DFT results

DFT (r2SCAN) predicts that AlSiCN (P3m1) (-2.4% equibiaxial strain in (0001)) has an ε$_{⊥}$ (normal to the (0001) plane) of 0.831 %.
HSE06 + SOC gives mobile electrons in SrCaSi (Pnma) a maximum PF/τ at 300 K with a Seebeck coefficient of at least 100 μV/K in magnitude of 3.2 ×10¹⁰ W/(m K² s) and a maximum PF/τ at 600 K with a Seebeck coefficient of at least 100 μV/K in magnitude of 12 ×10¹⁰ W/(m K² s).
Experiment gives ReCO4N3H6 (P-1) a volume of 10.30 Å³/atom (100 K, diffraction). r2SCAN+rVV10 predicts that ReCO4N3H6 (P-1) has a volume of 9.9 Å³ per atom.
DFT-PBEsol gives the (10$\bar{1}$0) surface of Ca$_{2}$LaGa$_{6}$ (P6/mmm) (19.1-Å-thick slab) a surface energy per unit area of 1.21 J m⁻².
AMSET without the carriers' screening of phonons (r2SCAN's bands fitted to HSE06's, with spin-orbit coupling) gives CuAu3Ga3AlTe8 (P-4) (temperature: 600, bands: hse06, carriers: holes, doping: 19) an AMSET-calculated hole mobility μ$_{h}$ at 600 K of 72 cm² V⁻¹ s⁻¹, an AMSET-calculated p-type mobility at 600 K along the axis with the second-highest mobility of 68 cm² V⁻¹ s⁻¹, a Fröhlich scattering fraction for holes in the impurity-free crystal at 600 K of 94 %, an inverse hole lifetime due to polar phonons in the impurity-free crystal at 600 K of 49.7 per ps, a hole drift mobility μ computed using AMSET at a carrier density of 10¹⁹ cm⁻³ and 600 K of 59 cm² V⁻¹ s⁻¹ and a p-type conductivity at p = 10¹⁹ cm⁻³ and 600 K (AMSET) of 94 S/cm.
r2SCAN+rVV10 with HSE06 band edges gives F on Te's site in Cu6NbVTe8 (P-42m) (site 4n at 0.25 0.25 0.37, in the growth that favours it most) a defect formation energy E^f for a mid-gap Fermi level of 2.27 eV.
DFT (r2SCAN) predicts that ScMnCo$_{4}$ (F$\bar{4}$3m) has an ε$_{1}$ at 633 nm of -8.4 and an imaginary part of the dielectric constant at a wavelength of 633 nm of 21.
r2SCAN+rVV10 with HSE06 band edges gives the hydrogen interstitial in CdZn$_{4}$Te$_{4}$Se (Imm2) a spectral width of the emission at T = 300 K (e⁻ capture, initial q = 0) of 0.45 eV.
DFT (r2SCAN) predicts that MgRhPtGa (F$\bar{4}$3m) has an ε$_{1}$ at 633 nm of -2.3 and an imaginary part of the dielectric constant at a wavelength of 633 nm of 16.
DFT (r2SCAN) gives Fe2RhIr (P4/mmm) a minimum Fe–Ir interatomic distance of 2.58 Å and a minimum Fe–Rh interatomic distance of 2.58 Å.
DFT (r2SCAN) predicts that ScHf2Si2 (P4/mbm) has a colour parameter L* of 76, an a* value of -1, a b* coordinate in CIELAB colour space of 6 and a CIE 1976 a,b chroma of 6.
DFT (r2SCAN) gives CaTiPt$_{2}$Zn (I$\bar{4}$m2) an ε$_{1}$ at 633 nm of 4.9 and an imaginary part of the dielectric constant at a wavelength of 633 nm of 16.
r2SCAN+rVV10 predicts that La$_{5}$SeS$_{4}$ (Immm) has an absorption cross section per unit volume of a small sphere in water from 400 to 700 nm of 46 μm²/μm³ and an absorption cross section per unit volume of a small sphere in water from 700 to 1350 nm of 11 μm²/μm³.
r2SCAN + SOC predicts that holes in the valence band of Ge$_{2}$SiS$_{6}$ (Ibam) has a 600 K Seebeck coefficient when doped to 1e+18 carriers per cubic centimeter of 668 μV K⁻¹, a 600 K Seebeck coefficient when doped to 1e+19 carriers per cubic centimeter of 470 μV K⁻¹, a 600 K Seebeck coefficient when doped to 1e+20 carriers per cubic centimeter of 274 μV K⁻¹ and a 600 K Seebeck coefficient when doped to 1e+21 carriers per cubic centimeter of 101 μV K⁻¹.
DFT (r2SCAN) predicts that MoCoP$_{2}$ (P6$_{3}$/mmc) has a formation energy per atom of -0.62 eV per atom.
hybrid DFT (HSE06) gives K$_{2}$NaZrOF$_{5}$ (I4mm) a density ρ of 3.108 g cm⁻³, a mean nearest-neighbor separation of 2.226 Å, a unit cell dimension a of 6.083 Å, a cell length c of 8.760 Å and a Zr-site bond distance averaged over the first neighbor shell of 1.850 Å.
DFT (r2SCAN) predicts that AlB2-type VB$_{2}$ (P6/mmm) (600 K) has a third-order anharmonic force in classically sampled thermal configurations as a percent of the harmonic force of 18, a four-phonon share of heat-carrying phonon scattering in per cent of 4 and an off-diagonal contribution to lattice thermal conductivity in percent of 0.00.
DFT (r2SCAN) predicts that SrTiSiO$_{5}$ (C2/c) (remark: without LO-TO splitting) has an ω$_{max}$(Γ) of 966 1/cm.
DFT (r2SCAN) gives Cs2ReF6 (P-3m1) an incompressibility of 26 GPa.
DFT-PBEsol predicts that Hf2FeCo6 (C2/m) has a computed bandgap of 0.00 eV.
DFT (r2SCAN) predicts that CoRhAs2S2 (P21) has an absorption edge at α = 10 μm⁻¹ of 1.616 eV, a R(589 nm) of 51.04 %, a n(589 nm) of 5.231, an extinction coefficient at 589 nm of 1.978, a n(193 nm) of 1.308 and an extinction coefficient at 193 nm of 2.196.
r2SCAN+rVV10 predicts that the (110) surface of In$_{2}$SbAs (I$\bar{4}$2d) (terminated by In over SbAs) has a change in distance of the outermost In atoms from the slab midplane on relaxation of -0.59 Å.
r2SCAN+rVV10 shifted to the HSE06 gap gives GeSiS$_{3}$ (P2$_{1}$/c) a direct-transition absorption onset at α = 1 × 10⁴ cm⁻¹ of 3.18 eV, a computed absorption edge offset above E$_{g}$ of 0.29 eV, a direct-transition absorption onset at α = 10 × 10⁴ cm⁻¹ of 3.78 eV, a direct-transition absorption coefficient α(589 nm) of 0.00 per μm and an ideal solar conversion efficiency of a 0.5 micron thick PV cell without phonon-assisted absorption of 3.5 %.
r2SCAN and HSE06 gives PtScF6 (P-1) an ε(0) of 6.8.
DFT (r2SCAN) gives Ba$_{2}$BiIrO$_{6}$ (P$\bar{1}$) a CBM effective mass of 2.50 m_e.
DFT (r2SCAN) predicts that WCrMn2Fe2Al2 (P-4m2) has a single-crystal elastic constant C11 of 213 GPa, a single-crystal elastic constant C12 of 56.8 GPa, a single-crystal elastic constant C13 of 108 GPa, a single-crystal elastic constant C33 of 139 GPa, a single-crystal elastic constant C44 of 109 GPa and a single-crystal elastic constant C66 of 42.8 GPa.
DFT (r2SCAN) predicts that Na$_{2}$U$_{2}$O$_{7}$ (C2/m) has an average atomic basin volume of sodium from Bader analysis of 9.0 Å3, an average atomic basin volume of uranium from Bader analysis of 14.6 Å3 and an average atomic basin volume of oxygen from Bader analysis of 16.2 Å3.
r2SCAN+rVV10 gives LaBiTe (P4/nmm) a formation energy per atom of -1.43 eV per atom.
r2SCAN+rVV10 predicts that Rb2HfBr2Cl4 (I4/mmm) has an electron eff. mass (ab plane) of 2.4 m_e and an electron effective mass along c of 1.1 m_e.
DFT (r2SCAN) gives cubic elpasolite Cs$_{2}$NaYF$_{6}$ a one-dimensional r.m.s. amplitude of vibration of cesium atoms at 298 K of 0.126 Å, a one-dimensional r.m.s. amplitude of vibration of sodium atoms at 298 K of 0.115 Å, a one-dimensional r.m.s. amplitude of vibration of yttrium atoms at 298 K of 0.095 Å and a one-dimensional r.m.s. amplitude of vibration of fluorine atoms at 298 K of 0.142 Å.
DFT (r2SCAN) gives amorphous Si40Al36La24 oxide (remark: a learned potential made the glass) an ε$_{s}$ of 11.006.
DFT (r2SCAN) predicts that HoCr$_{2}$Si$_{2}$ (I4/mmm) has a shear modulus of 70.5 GPa, a Young's modulus of 172 GPa, a ν of 0.22, a density ρ of 6.46 g cm⁻³, a bulk modulus of 103 GPa and a Ranganathan–Ostoja-Starzewski anisotropy index of 0.51.